YZnAsO [P4/nmm] by WC+SOC → computed electronic band gap 1.0 eV [measured: band gap = 1.9 eV (optical)]